DFT results

La1 Mg1 Zn17 (R3m, #160) by r2SCAN → shear modulus 44.1 GPa, Young's modulus 112 GPa, Poisson ratio 0.27, density 7.04 g/cm³, hydrostatic bulk modulus 82.0 GPa, universal anisotropy index 0.02
Ag1 B1 Pt2 (Cmcm, #63) by r2SCAN → nearest neighbours (Pt–B) 2.18 Å, nearest neighbours (Ag–Ag) 2.80 Å
Ge1 Pt1 Zr1 (Pnma, #62), +1% biaxial strain in the (001) plane, other dimensions held by PET-OMat-S (machine-learned potential) → energy relative to the unstrained cell 3.853 meV/atom, mean in-plane stress, positive in tension 3.447 GPa
Al3 Cu1 V2 (P6$_{3}$/mmc, #194) by r2SCAN → mean Bader basin volume (V) 13.6 Å³, mean Bader basin volume (Cu) 22.6 Å³, mean Bader basin volume (Al) 10.4 Å³
Cl4 F2 Os1 Tl2 (C2/m, #12) by r2SCAN+rVV10 shifted to the HSE06 gap → refractive index at long wavelengths 2.07, electronic permittivity 4.30, refractive index at 589 nm 2.25, birefringence at long wavelengths 0.175, birefringence at 589 nm 0.385, onset of direct absorption at 1 per μm 2.13 eV
AlB2-type CrB$_{2}$ by revTPSS → elastic constant C33 451 GPa, elastic constant C44 182 GPa, elastic constant C66 251 GPa; vs experiment: C33 = 343.3 GPa (single crystal, 300 K, rectangular parallelepiped resonance), C44 = 143.1 GPa (single crystal, 300 K, rectangular parallelepiped resonance), C66 = 233.2 GPa (single crystal, 300 K, rectangular parallelepiped resonance)
Li1 O4 Si1 Y1 (P2$_{1}$/c, #14) by r2SCAN → formation energy -3.27 eV/atom
Cr2 Cs3 I9 (P6$_{3}$/mmc, #194) by r2SCAN+U+rVV10 → distance to the next valence band of its spin 0.00 eV
Cd3 S2 Se1 (Fdd2, #43), hydrogen interstitial defect (H$_\text{i}$) by HSE06 → transition level above valence band (+1/0) 1.87 eV, transition level below conduction band (+1/0) 0.02 eV
Cu1 S4 Sb1 (C2/c, #15) by r2SCAN+D3(BJ) → mean distance from Sb to its 4 nearest neighbours 2.352 Å
Bi2O2S (Pnnm) by HSE06+SOC → undoped conductivity over relaxation time (900 K) 0.0043 ×10¹⁸ per Ω m s
Co2 Mn1 O6 Pa1 (P1, #1) by r2SCAN+U → magnetisation 0.40 T
Br1 Cd1 Cl3 K2 (Cm, #8) by PBEsol → shear modulus (Hill average) 9.17 GPa, Young's modulus (Hill average) 23.62 GPa, highest zone-centre vibration of the computed cell 234.0 cm⁻¹, energy of mixing from K2CdBr4 and K2CdCl4 in the C2/m structure 4.435 meV/atom, Poisson's ratio (Hill average) 0.288, longitudinal speed of sound in a polycrystal 3.130 km/s
Al1 Ga1 N1 P1 (P3m1, #156) by LDA → lowest optical phonon at the zone centre (negative if imaginary) 111.3 cm⁻¹
Li6 Ni1 O4 (Pmmn, #59) by r2SCAN+U → formation energy -1.85 eV/atom
Cu4W3MoO16 (P1) by r2SCAN → sizes of spin moments (with spin-orbit coupling, Cu) 0.67 μB